cubic BaF2 (Fm-3m): calculated and measured properties

Heat capacity at 300 K: expt.: 72.2 J/(mol K) (heat capacity, 298 K); 72.221 J/(mol K) (heat capacity, 298.15 K) | calculated: GGA-PBEsol 71.64 J/(K mol BaF2); r2SCAN, quasi-harmonic to first order, at constant pressure, with the electrons' part, if any 71.7 J/(K mol BaF2); PET-OMAD-S (machine-learned potential) 72.54 J/(K mol BaF2); DFT-LDA 70.53 J/(K mol BaF2); r2SCAN meta-GGA 71.7 J/(K mol BaF2)
Density: expt.: 4.886 g/cm³ (fluorite, 298 K, X-ray density); 4.89 g/cm³ (undoped) | calculated: PBE0 4.88 g/cm³; HSE06 hybrid DFT 4.869 g/cm³; GGA-PBEsol 4.973 g/cm³; r2SCAN meta-GGA 4.9 g/cm³; optB86b-vdW 4.93 g/cm³; r2SCAN+rVV10 4.97 g/cm³; GGA-PBE 4.72 g/cm³; r2SCAN+U 4.9 g/cm³; r2SCAN0 4.95 g/cm³
Formation energy: expt.: -1207.1 kJ/mol, or -4.1703 eV/atom (formation enthalpy, 298 K) | calculated: GGA-PBEsol -3.908 eV/atom; GGA-PBE -3.88 eV/atom; PET-OMat (a learned potential that was trained on PBE), at its own relaxed structure and not DFT's -3.86 eV/atom; r2SCAN meta-GGA -4.183 eV/atom; PBE0 -4.068 eV/atom; HSE06 hybrid DFT -4.043 eV/atom; optB86b-vdW -4.046 eV/atom; SCAN -4.207 eV/atom; r2SCAN+D4 -4.211 eV/atom; DFT-LDA -4.125 eV/atom; vdW-DF2 -4.224 eV/atom; RPA, on the r2SCAN structure -4.13 eV/atom; revPBE -3.783 eV/atom; LAK -4.276 eV/atom
Poisson's ratio: expt.: 0.31 (fluorite) | calculated: PBE0 0.306; BLYP 0.301; HSE06 hybrid DFT 0.306; MS2 0.313; GGA-PBE 0.307; PET-MAD-S 1.6 (machine-learned potential) 0.299; HSEsol 0.314; SevenNet-0 (machine-learned potential) 0.315; r2SCAN0 0.313; r2SCAN+D3 0.319; MACE-MPA-0 (machine-learned potential) 0.322; r2SCAN meta-GGA 0.316; DFT-LDA 0.332; GGA-PBEsol 0.318
Direct gap: expt.: 11.0 eV (smallest direct gap, far-UV reflectance) | calculated: PBE0 9.62 eV; GGA-PBEsol 6.84 eV; GW (G0W0 from PBE) 9.60 eV; HSE06 hybrid DFT 8.87 eV; GGA-PBE 6.72 eV; HSE06+D3 8.99 eV; r2SCAN meta-GGA 7.45 eV; WC+SOC 6.99 eV; GW (G0W0 from r2SCAN) 9.95 eV; PBE+D3 6.80 eV; GW (G0W0 from LDA) 10.11 eV; rVV10 6.37 eV; GW (G0W0 from PBEsol) 9.85 eV; vdW-DF2 6.27 eV
Longitudinal speed of sound: expt.: 4.342 km/s (fluorite, 298 K, Hill average, pulse superposition); 4.35 km/s (fluorite, polycrystal) | calculated: GGA-PBEsol 4.385 km/s; WC 4.382 km/s; SevenNet-0 (machine-learned potential) 4.543 km/s; r2SCAN meta-GGA 4.409 km/s; DFT-LDA 4.56 km/s; HSE06 hybrid DFT 4.341 km/s; GGA-PBE 4.256 km/s; MACE-MPA-0 (machine-learned potential) 4.297 km/s; HISS 4.444 km/s; PET-OMAD-S (machine-learned potential) 4.318 km/s; PET-MAD-S 1.6 (machine-learned potential) 4.488 km/s
LO phonon: expt.: 326 cm⁻¹ (fluorite, 298 K); 338 cm⁻¹ (fluorite, F1u mode, infrared); 319 cm⁻¹ (fluorite) | calculated: r2SCAN+rVV10 347 cm⁻¹; GGA-PBE 323 cm⁻¹; r2SCANh 344 cm⁻¹; revPBE+D3 324 cm⁻¹; revPBE 311 cm⁻¹; PBE0 337 cm⁻¹; GGA-PBEsol 337 cm⁻¹; r2SCAN+D4 343 cm⁻¹; BLYP 317 cm⁻¹; B3LYP 330 cm⁻¹; HSEsol 347 cm⁻¹; HSE06 hybrid DFT 336 cm⁻¹; r2SCAN meta-GGA 340 cm⁻¹; DFT-LDA 353 cm⁻¹
Band gap: expt.: 10.5 eV; 11.0 eV (cubic fluorite) | calculated: DFT-LDA 6.66 eV; PBE+D3(BJ)+SOC 6.83 eV; GW (G0W0 from r2SCAN) 10.45 eV; r2SCAN+rVV10 7.30 eV; PBEsol+D3 6.86 eV; PBE0 9.51 eV; r2SCAN meta-GGA 7.41 eV; GW (G0W0 from PBEsol) 9.77 eV; revPBE+D3 7.00 eV; DD-r2SCANH with spin-orbit coupling 11.74 eV; HSE06 hybrid DFT 8.76 eV; GGA-PBE 6.65 eV; revPBE 6.75 eV; GW (G0W0 from PBE) 9.63 eV
Shear modulus: expt.: 25.1 GPa (frankdicksonite, 298 K); 25.5 GPa (fluorite, 298 K, Hill average, pulse superposition); 25 GPa | calculated: r2SCAN meta-GGA 26 GPa; vdW-DF3-opt2 24.9 GPa; vdW-DF-cx 24.6 GPa; r2SCAN+D4 25.8 GPa; GGA-PBE 23.78 GPa; BLYP 23.3 GPa; LAK 25.3 GPa; HSE06 hybrid DFT 25.65 GPa; r2SCAN0 26.8 GPa; PBE+D3 24.3 GPa; PBE0 25.8 GPa; HISS 26.99 GPa; optB86b-vdW 24.4 GPa; GGA-PBEsol 25.94 GPa
Static dielectric constant: expt.: 7.34 | calculated: HSE06 hybrid DFT 8.34; HSE06+D3 7.71; B3LYP 8.18; GGA-PBE 8.779; r2SCAN+rVV10 7.36; PBE+D3 8.62; HSEsol 7.81; DFT-LDA 7.382; GGA-PBEsol 8.334; r2SCAN meta-GGA 7.7; PBE0 8.22; r2SCAN+D4 7.59; revPBE 10.4; BLYP 8.99